HSE gives Al₂NbC₂ in R-3m a density of electronic states g(E) within roughly 0.2 eV on either side of the Fermi level of 0.204 states/eV per atom, a Voigt–Reuss–Hill shear modulus of 112.0 GPa, a modulus of elasticity (Hill average) of 278.9 GPa, an elastic stiffness c11 of 454.3 GPa, an elastic stiffness c12 of 95.12 GPa and an elastic stiffness c13 of 58.24 GPa. HSE12 predicts that V₆C₃P in R3 has a density of electronic states g(E) within roughly 0.2 eV on either side of the Fermi level of 0.284 states/eV per atom. HISS gives indium(III) phosphide in P4/nmm (remark: doubtful) a density of electronic states g(E) within roughly 0.2 eV on either side of the Fermi level of 0.244 states/eV per atom and an average vF of 3.589 10⁵ m/s. LDA predicts that Hf3MoIr2 in Cmmm has a density of electronic states g(E) within roughly 0.2 eV on either side of the Fermi level of 0.438 states/eV per atom. PBEsol+SOC predicts that ZrCuAl in Imma has a density of electronic states g(E) within roughly 0.2 eV on either side of the Fermi level of 1.187 states/eV per atom. r²SCAN predicts that rock-salt zirconium mononitride in Fm-3m has a density of electronic states g(E) within roughly 0.2 eV on either side of the Fermi level of 0.326 states/eV per atom, an average vF of 10.40 10⁵ m/s, a Voigt–Reuss–Hill shear modulus of 157.3 GPa, a modulus of elasticity (Hill average) of 393.7 GPa, an elastic stiffness c12 of 116.4 GPa and an elastic stiffness c44 of 124.8 GPa. As measured, ZrN (Fm-3m) has a shear modulus of 157 GPa (cubic rocksalt), a Young's modulus of 510 GPa (fcc), a C12 of 88 GPa (295 K, neutron scattering) and a C44 of 138 GPa (rock salt). GGA-PBEsol predicts that InZrLu₂O in P4/mmm (on the lattice of Y2ZrInO) has a density of electronic states g(E) within roughly 0.2 eV on either side of the Fermi level of 0.707 states/eV per atom, an intraband plasma frequency ωp (isotropic average) of 3.640 eV, a basal-plane Drude plasma energy ħω_p of 3.673 eV, an intraband plasma energy for polarisation parallel to the c axis of 3.573 eV, a directionally averaged resistivity–mean free path product of 15.63 10⁻¹⁶ Ω m² and an in-plane ρ0 × λ (⊥ c) of 16.04 10⁻¹⁶ Ω m². LDA gives NiPdP in P-62m a density of electronic states g(E) within roughly 0.2 eV on either side of the Fermi level of 0.655 states/eV per atom.